C15 ZrZn$_2$ [Fd$\bar{3}$m, cubic] was studied in PBEsol, where its a equals 7.279 Å, its calculated density equals 7.647 g cm⁻³ and its average nearest-neighbor distance ⟨d$_{NN}$⟩ equals 2.722 Å. Experiment gives ZrZn2 (Fd-3m) a = 7.393 Å and a density of 7.16 g/cm³ (cubic). Within PBEsol, α-tin [Fd$\bar{3}$m, cubic] is found to have an a of 6.537 Å, a calculated density of 5.646 g cm⁻³, an average nearest-neighbor distance ⟨d$_{NN}$⟩ of 2.831 Å and a closest contact distance among atoms other than hydrogen of 2.831 Å. In experiments on it, a = 6.489 Å (298 K, semiconducting form) and the density is 5.75 g/cm³ (grey tin, 293 K). Within PBEsol, wurtzite gallium nitride (P = 12 GPa) is found to have an a of 3.122 Å, a unit cell dimension c of 5.089 Å, a calculated density of 6.474 g cm⁻³, an average nearest-neighbor distance ⟨d$_{NN}$⟩ of 1.909 Å, a minimum distance from Ga to its nearest neighbors of 1.909 Å and a longest Ga–neighbour distance in the first coordination sphere of 1.915 Å. Experiment gives GaN (P63mc) at ambient pressure a density of 6.095 g/cm³. Experiment gives GaN (hexagonal, P63mc) at ambient pressure a = 3.19, c = 5.19 Å. Within PBEsol, delafossite copper aluminum oxide [R$\bar{3}$m, rhombohedral] (ε$_{biax}$ = -1% in the (0001) plane) is found to have an a of 2.822 Å, a unit cell dimension c of 16.98 Å, a calculated density of 5.211 g cm⁻³, an average nearest-neighbor distance ⟨d$_{NN}$⟩ of 1.867 Å, a minimum distance from Al to its nearest neighbors of 1.898 Å and a longest Al–neighbour distance in the first coordination sphere of 1.898 Å. In the lab, unstrained CuAlO2 (delafossite, R-3m) shows a = 2.858, c = 16.958 Å and a density of 5.06 g/cm³. Within PBEsol, rock-salt CaSe [Fm-3m] is found to have an a of 5.876 Å, a calculated density of 3.898 g cm⁻³, an average nearest-neighbor distance ⟨d$_{NN}$⟩ of 2.938 Å and an average nearest-neighbor distance around Ca (CN = 6) of 2.938 Å. In experiments on it, a = 5.91 Å (host lattice for dilute Eu2+ doping) and the density is 3.82 g/cm³. Within PBEsol, HfNF [F$\bar{4}$3m, cubic] is found to have an a of 5.126 Å. Ru$_5$Co [P$\bar{3}$m1, trigonal] (ε$_{biax}$ = +1.5% in the (0001) plane) was studied in PBE, where its a equals 2.745 Å, its unit cell dimension c equals 25.05 Å, its calculated density equals 11.47 g cm⁻³, its average nearest-neighbor distance ⟨d$_{NN}$⟩ equals 2.608 Å, its minimum distance from Co to its nearest neighbors equals 2.564 Å and its longest Co–neighbour distance in the first coordination sphere equals 2.745 Å. Within PBEsol, Sc3PbC [Pm-3m] is found to have an a of 4.509 Å, a calculated density of 6.412 g cm⁻³ and an average nearest-neighbor distance ⟨d$_{NN}$⟩ of 2.441 Å. When it is measured, a = 4.528 Å (cubic antiperovskite). Within PBEsol, bcc potassium (P = 1 GPa) is found to have an a of 4.899 Å, a calculated density of 1.105 g cm⁻³, an average nearest-neighbor distance ⟨d$_{NN}$⟩ of 4.242 Å, a minimum distance from K to its nearest neighbors of 4.242 Å, a longest K–neighbour distance in the first coordination sphere of 4.242 Å and a (V − V$_0$)/V$_0$ of -17.21 %. Experiment gives K (bcc, Im-3m) a = 5.225 Å (low temperature, samples possibly strained). Experiment gives K (bcc, Im-3m) at ambient pressure a density of 0.86 g/cm³. CdZnAs$_4$ [F222, orthorhombic] was studied in r2SCAN, where its a equals 4.550 Å, its cell length b equals 10.84 Å and its unit cell dimension c equals 11.38 Å. Within PBEsol, tetragonal yttrium dicarbide [I4/mmm, tetragonal] is found to have an a of 3.624 Å, a unit cell dimension c of 6.149 Å, a calculated density of 4.644 g cm⁻³ and an average nearest-neighbor distance ⟨d$_{NN}$⟩ of 1.676 Å. Experimentally, it has a = 3.664, c = 6.169 Å (CaC2 type, 297 K, neutron diffraction) and a density of 4.528 g/cm³ (CaC2 type). rock-salt tin telluride was studied in PBEsol, where its a equals 6.280 Å, its calculated density equals 6.606 g cm⁻³, its average nearest-neighbor distance ⟨d$_{NN}$⟩ equals 3.140 Å and its average nearest-neighbor distance around Sn (CN = 6) equals 3.140 Å. When it is measured, a = 6.327 Å (cubic, 298 K) and the density is 6.45 g/cm³ (298 K). hawleyite (cadmium sulfide) (P = 4 GPa) was studied in PBEsol, where its a equals 5.724 Å, its calculated density equals 5.118 g cm⁻³, its average nearest-neighbor distance ⟨d$_{NN}$⟩ equals 2.478 Å, its minimum distance from Cd to its nearest neighbors equals 2.478 Å, its longest Cd–neighbour distance in the first coordination sphere equals 2.478 Å and its (V − V$_0$)/V$_0$ equals -5.511 %. In experiments on CdS (cubic, F-43m) at ambient pressure, a = 5.82 Å (X-ray diffraction) and the density is 4.82 g/cm³. LaLuRh6B4 [P6/mmm] was studied in r2SCAN, where its a equals 5.400 Å and its unit cell dimension c equals 6.311 Å. ScAlN$_2$ [P$\bar{4}$m2, tetragonal] (ε$_{biax}$ = +2% in the (001) plane) was studied in PBEsol, where its a equals 3.317 Å, its unit cell dimension c equals 4.517 Å, its calculated density equals 3.339 g cm⁻³, its average nearest-neighbor distance ⟨d$_{NN}$⟩ equals 1.976 Å, its minimum distance from Al to its nearest neighbors equals 1.944 Å and its longest Al–neighbour distance in the first coordination sphere equals 1.944 Å. ZnSiPAs [R3m, rhombohedral] (ε$_{biax}$ = -3% in the (0001) plane) was studied in PBE, where its a equals 3.786 Å, its unit cell dimension c equals 19.42 Å, its calculated density equals 4.119 g cm⁻³, its average nearest-neighbor distance ⟨d$_{NN}$⟩ equals 2.330 Å, its minimum distance from As to its nearest neighbors equals 2.301 Å and its longest As–neighbour distance in the first coordination sphere equals 2.353 Å.